Computed values

RbAuSe₂ [Pmmm, no. 47] / HSEsol / calculated electronic band gap 0.5 eV
Ru: the Ru(0001) surface with 1 C, 1 Ru and 3 H added, structure f44955 / PBEsol / energy relative to the starting structure -0.33 eV
Cs2PbCl6 [Fm-3m] / r2SCAN+rVV10 / mean refractive index change per unit pressure 58.10 10⁻³ per GPa / highest photoelastic stress coefficient 28.02 per TPa / largest longitudinal-mode acousto-optic figure of merit 83.45 10⁻¹⁵ s³/kg / maximum Brillouin figure of merit n⁷p²/(ρv) 529 10⁻⁹ m² s/kg
Na₂SrSbH [P4₂/mmc, no. 131] / HSE06 hybrid DFT / calculated direct band gap 1.40 eV / calculated band gap including spin-orbit coupling 0.80 eV
AcIr₂ [Fd3̄m, no. 227], (111) surface plane, another cut / r2SCAN meta-GGA / surface energy per unit area 1.6 J m-2
scheelite-type NaO₄I / PET-OMAD-S (machine-learned potential) / lowest zone-center optical phonon frequency (negative if imaginary) 78.24 1/cm
tetradymite-type Sb₂SeTe₂, atomically thin sheet, 1 layer / PBE+D3(BJ) / cleaving energy 0.5 J m-2
B1 sodium bromide / GGA-PBE / Poisson's ratio (Hill) 0.258 / polycrystalline longitudinal sound velocity 3.339 km s⁻¹ / vt (polycrystal) 1.908 km s⁻¹ / Debye temperature from elastic constants 209.0 K; vs measured: Poisson's ratio = 0.254 (rock salt, 300 K, Hill average of single-crystal elastic constants, ultrasonic pulse), longitudinal speed of sound = 3.33 km/s (NaCl structure, polycrystal, derived from elastic constants and density, VRH average), transverse speed of sound = 1.89 km/s (at 298 K), Debye temperature = 224 K (NaCl structure, from elastic constants, near 0 K)
Li₅FeO₄ [Aea2, no. 41] / GGA-PBE / calculated electronic band gap 1.4 eV
Ag₂LiScCl₆ [Fm3̄m, no. 225] / r2SCAN meta-GGA / harmonic mean of the directional hole effective masses 1.369 mₑ
Be3As2 [I-42d] / the Wannier-Mott model (on r2SCAN's masses and permittivity) / exciton binding energy in the hydrogenic Wannier model 0.017 eV / Wannier-Mott exciton radius 43.4 Å
delafossite CuRhO2 [R-3m], +1.6% biaxial strain in the (0001) plane / r2SCAN meta-GGA / calculated Eg (direct) 1.509 eV